## rock-salt ScP (Fm-3m)
GGA-PBEsol results
volume: 18.1 Å³ per atom
experiment: volume = 18.74 Å³/atom (diffraction)

## Cu
GGA-PBEsol results
bulk modulus: 166 GPa
experiment: bulk modulus = 137.8 GPa